In experiments on C26H26S2 (P-1) at ambient pressure, the volume is 9.44 Å³/atom (120 K, diffraction). When triclinic C26H26S2 (No. 2) (at a pressure of 1 GPa) is calculated with r2SCAN+D3(BJ), the volume is 8 Å³ per atom.
When hexagonal CN4Nb4Ta (No. 187) is calculated with r2SCAN-L, the volume is 11 Å³ per atom.